Computed values

P63/mmc La(0001) on P41212 SiO2(101) was studied in r2SCAN+rVV10, where its shortest distance across the interface equals 2.42 Å and its interface dipole potential step ΔV equals -2.46 eV.
Within r2SCAN meta-GGA, Na2SiO3 (Cmc21) is found to have an electron DOS mass mde of 0.48 m₀, a conduction band effective density of states Nc at 300 K of 8.3e+18 cm^-3, an energy separation to the next conduction band of 3.98 eV, a hole effective mass mp* of 4.4 m₀, a density of states effective mass of holes of 8.3 m₀ and an effective density of states in the valence band at 300 K of 6e+20 cm^-3.
Within r2SCAN meta-GGA, SrCa(O2)2 (C2/m) is found to have a me* (32° from [100]) of 0.34 m₀, a me* at 32° from the ab-plane normal of 1.0 m₀ and an electron effective mass along the b axis of 27 m₀.
Electrons in Li2AlO(BO3) (P21/c) was studied in r2SCAN+SOC, where its 300 K Seebeck coefficient when doped to 1e+18 carriers per cubic centimeter equals -421 μV/K, its 300 K Seebeck coefficient when doped to 1e+19 carriers per cubic centimeter equals -229 μV/K and its 300 K Seebeck coefficient when doped to 1e+20 carriers per cubic centimeter equals -77 μV/K.
Holes in the valence band of Sn5O2(PO4)2 (P-1) was studied in r2SCAN+SOC, where its peak τ-scaled power factor σS²/τ at 300 K equals 6.4 ×10¹⁰ W/(m K² s), its peak τ-scaled power factor σS²/τ at 600 K equals 12 ×10¹⁰ W/(m K² s) and its peak τ-scaled power factor σS²/τ at 900 K equals 18 ×10¹⁰ W/(m K² s).
Within r2SCAN meta-GGA, ZrFe4Pd (F-43m) is found to have an average partial charge on zirconium by Bader partitioning of 1.59 e, an average partial charge on iron by Bader partitioning of -0.20 e and an average partial charge on palladium by Bader partitioning of -0.80 e.
CaTiO3 (P21/c) was studied in r2SCAN+SOC, where its SOC-induced valence-band spin splitting equals 0.00 meV, its coefficient α of the SOC-induced valence-band spin splitting equals 0.00 eV Å, its spin-orbit-induced spin splitting in the conduction band equals 0.00 meV and its CB spin-splitting coefficient α equals 0.00 eV Å.
Y3BiO3 (C2/m) (at 300 K) was studied in r2SCAN meta-GGA, where its cubic-to-harmonic force ratio in percent at classical thermal displacements equals 16, its percent 4-phonon contribution to τ⁻¹ of heat-carrying phonons equals 13 and its percentage contribution of tunneling to thermal conductivity equals 13.
Electrons in the conduction band of ordered Sn0.5Ge0.5Te (R3m) was studied in HSE06+SOC, where its peak τ-scaled power factor σS²/τ at 300 K equals 22 ×10¹⁰ W/(m K² s), its peak τ-scaled power factor σS²/τ at 600 K equals 65 ×10¹⁰ W/(m K² s) and its peak τ-scaled power factor σS²/τ at 900 K equals 110 ×10¹⁰ W/(m K² s).
Within r2SCAN+SOC, the neutral Pt vacancy (VPt) (4-fold site) in LaPt6Ge3Si (P-6m2) (33-atom supercell) is found to have an average DOS within approximately ±0.4 eV of the Fermi level of 0.378 states/eV per atom.
Within r2SCAN meta-GGA, the (100) surface of Sc2(SeO3)(SeO4)(TeO3) (P21/c) (half a layer of O termination above half a layer of O and Te, from the bulk band edges) is found to have an E_vac − E_CBM of 3.17 eV.
Pt3Al (Pm-3m) (+1.6% biaxial strain in the (110) plane) was studied in optB86b-vdW, where its average DOS within approximately ±0.2 eV of the Fermi level equals 0.704 states/eV per atom, its average electron speed at the Fermi level equals 3.778 10⁵ m/s, its energy relative to the unstrained structure equals 9.433 meV per atom and its avg. in-plane stress (+ = tension) equals 6.201 GPa.
Within r2SCAN+SOC, Li3Cr2TiO6 (P-1) is found to have a Cr orbital magnetic moment (spin quantization axis along [−0.03 1 −0.45]) of -0.024 μ_B, a Ti orbital magnetic moment (spin quantization axis along [−0.03 1 −0.45]) of -0.012 μ_B, a Cr orbital magnetic moment (spin quantization axis along [0.13 0.73 1]) of -0.022 μ_B and a Ti orbital magnetic moment (spin quantization axis along [0.13 0.73 1]) of -0.009 μ_B.
Within r2SCAN+rVV10, Co3AgAl4 (P3m1) (in the Co3CuAl4 lattice) is found to have an incompressibility of 167 GPa.
Na2SO4 (Fd-3m) was studied in DD-r2SCANH, where its DD-r²SCANH direct–fundamental gap difference Eg,dir − Eg equals 0.00 eV.
Within revPBE+D3, K2Ce(PO4)2 (I41/amd) is found to have an a-axis length of 6.895 Å and a c of 17.793 Å. In experiments on it, a = 7.032, c = 16.68 Å (diffraction).